First-principles data

monoclinic ZnWO₄
functional: DFT-r2SCAN
hole polaron binding energy (Fröhlich model): 204 meV
large-polaron binding energy for electrons: 177 meV

Se₂O₅ (space group P2₁/c, monoclinic), F_O defect, site 4e at 0.21 0.61 0.88
functional: DD-RSH-CAM
ε(+/-) − E_v: 3.32 eV
E_c − ε(+/-): 3.16 eV

LaOSe (space group Cmce)
functional: r2SCAN+SOC
remark: The undoped crystal's own electrons and holes change the coefficient by 10 μV/K or more up to 10¹⁹ per cm³ at 900 K, and the second set's often at heavier doping and lower temperature too. Those values hang on the gap, and on giving electrons and holes the same relaxation time. r2SCAN usually makes a gap too narrow. HSE06 gives these bands a gap of 1.38 eV
undoped thermopower S at 600 K with relaxation time inversely proportional to the DOS: 606 μV K⁻¹
undoped thermopower S at 900 K with relaxation time inversely proportional to the DOS: 396 μV K⁻¹

Cs5AgI4 (space group I4/mmm)
functional: r2SCAN+rVV10
n(Cs 5p) per atom summed over filled states: 6.0
Cs 5p-band center vs. VBM (occupied states): -8.76 eV
n(Ag 4d) per atom summed over filled states: 10
Ag 4d-band center vs. VBM (occupied states): -2.84 eV
n(I 5p) per atom summed over filled states: 5.8
I 5p-band center vs. VBM (occupied states): -2.26 eV

Ca₂P (space group I4/mmm, tetragonal)
functional: r2SCAN+rVV10
color coordinate L*: 57
a*: 3
color parameter b*: -9
C*_ab: 9

InSe (space group Pnnm, orthorhombic)
functional: r2SCAN+rVV10
phonon free energy at 50 K: 22 meV atom⁻¹
phonon free energy at 100 K: 16 meV atom⁻¹
phonon free energy at 200 K: -11 meV atom⁻¹
phonon free energy at 298 K: -49 meV atom⁻¹
phonon free energy at 600 K: -209 meV atom⁻¹
phonon free energy at 1000 K: -481 meV atom⁻¹

FrCu₂Cl₆ (space group C2/m, monoclinic)
functional: r2SCAN+rVV10
maximum local spin magnetic moment μ_spin within a sphere: 0.29 μB

Zr₂CuAl (space group P4/mmm, tetragonal)
functional: DFT-HSE06
ΔH_f: -0.31 eV per atom

Pt₄ZrS₅Se₅ (space group P3m1, trigonal)
functional: HSE06+D3(BJ)
calculated bandgap: 0.38 eV

YPt₂Cu₃ (space group Imm2, orthorhombic)
functional: DFT-r2SCAN
bulk modulus B_0: 143 GPa

ZrCuGeAs (space group P4/nmm)
functional: DFT-r2SCAN
largest phonon frequency in the Brillouin zone: 238 cm-1
average phonon frequency: 165 cm-1
first-moment Debye temperature: 317 K
largest gap in the phonon spectrum: 0 cm-1
zero-point energy: 30.7 meV atom⁻¹
specific heat at constant volume at 298 K: 0.312 kJ/(kg K)

Y₂CoPtO₆ (space group P2₁/c, monoclinic)
functional: r2SCAN+U
n(O 2p) per atom summed over filled states: 5.0
O 2p-band center vs. VBM (occupied states): -3.42 eV

TiVAl (space group P63/mmc)
functional: DFT-r2SCAN
net spin moment: 0.00 μ_B/atom

RbPb₃Cl₇ (space group C2/m, monoclinic)
functional: r2SCAN+rVV10 shifted to the HSE06 gap
E_onset (direct absorption, α = 1/μm): 4.30 eV
calculated offset of the absorption onset above the band gap: 0.26 eV
E_onset (direct absorption, α = 10/μm): 4.48 eV
α_dir(589 nm): 0.00 per μm
ideal PCE at 0.5 μm absorber thickness (direct transitions only): 0.0 %

ordered Sn₀.₅Ge₀.₅Se (space group P2₁/c, monoclinic), 2D form, 2 layers
functional: rVV10
cleavage energy E_cl: 0.54 J/m^2

Ag₂Zn₇Ga₂ (space group C2/m, monoclinic)
functional: DFT-r2SCAN
Ag 4d projected DOS at the Fermi level (states/eV per Ag atom): 0.051
Zn 3d projected DOS at the Fermi level (states/eV per Zn atom): 0.007
Ga 4s projected DOS at the Fermi level (states/eV per Ga atom): 0.090
Ga 4p projected DOS at the Fermi level (states/eV per Ga atom): 0.34

TlMnSbSe₃ (space group P2₁/m, monoclinic)
functional: r2SCAN+rVV10
average Bader charge of Tl: 0.58 e
average Bader charge of Mn: 1.03 e
average Bader charge of Sb: 1.03 e
average Bader charge of Se: -0.88 e

Sc₂RuGa₃ (space group R-3m, rhombohedral)
functional: DFT-r2SCAN
ΔH_f: -0.66 eV per atom

La2YPt (space group Pnma)
functional: DFT-r2SCAN
saturation magnetic polarisation J_s: 0.037 T
spin polarization P at the Fermi energy: 9 %

Hf₆PtAl₂ (space group P-62m, hexagonal)
functional: DFT-r2SCAN
N(E_F) including spin-orbit coupling: 0.71 per eV per atom
SOC-corrected cohesive energy: 5.91 eV per atom

orthorhombic MgSiN₂ (space group Pna2₁, orthorhombic), -0.8% uniaxial strain along [001]
functional: DFT-HSE06
a: 5.266 Å
lattice parameter b: 6.461 Å
c: 4.938 Å
ρ_calc: 3.178 g/cm³
average nearest-neighbor distance ⟨d_NN⟩: 1.817 Å
minimum first-shell distance around N: 1.727 Å
measured: MgSiN2 (Pna21): a = 5.282, b = 6.459, c = 4.986 Å (293 K, powder XRD, on the paper's own axes); unstrained MgSiN2 (Pna21): density 3.12 g/cm³ (X-ray density, X-ray powder diffraction)

NaCaMgAlSi4O12 (space group C2)
functional: DFT-r2SCAN
net spin moment: 0.00 μ_B/atom

Y3Cu2CmO8 (space group P4mm)
functional: r2SCAN+U
formation energy relative to the convex hull: 30 meV atom⁻¹
ρ_calc: 7.25 g/cm³
net magnetic moment: 0.00 μB per formula unit
formation energy with SOC: -2.962 eV per atom

BaHfF₆ (space group Cmme, orthorhombic), neutral V_Hf defect, Hf-rich
functional: DFT-r2SCAN
change in net magnetisation: 0.0 μB

RbSiTe₂ (space group Fmm2, orthorhombic)
functional: DFT-HSE06
calculated bandgap: 2.25 eV

double perovskite Ba₂ErSbO₆, at 600 K
functional: DFT-r2SCAN
median mean free path of heat-carrying phonons: 4.3 nm
median group velocity of heat-carrying phonons: 2.8 km s⁻¹
median heat-carrier lifetime: 2.1 ps

CeCoGe3 (space group I4mm)
functional: DFT-r2SCAN
ΔH_f: -0.54 eV per atom

Ge₇S₂Se₂Te₃ (space group R-3m, rhombohedral)
functional: mBEEF
remark: doubtful: it includes the strain energy of another functional's geometry
ΔH_f: -0.02 eV per atom

Ti2TaCo3 (space group Imma)
functional: r2SCAN+SOC
net spin magnetization: 0.52 T

GaAl4N2As3 (space group I-4m2)
functional: PBEsol+D3(BJ)
atomic volume: 17.0 Å³ per atom

Mo₃Se₄S₂ (space group P3m1, trigonal), V_S defect, site 1b at 1/3 2/3 0.27
functional: DFT-HSE06
ε(0/-) − E_v: 0.59 eV
E_c − ε(0/-): 0.27 eV

Ag3PSe4 (space group Pmn21)
functional: QSGW with the vertex
QP energy gap at the vertex-corrected QSGW level: 1.69 eV
lowest direct QP bandgap (QSGW incl. vertex correction): 1.88 eV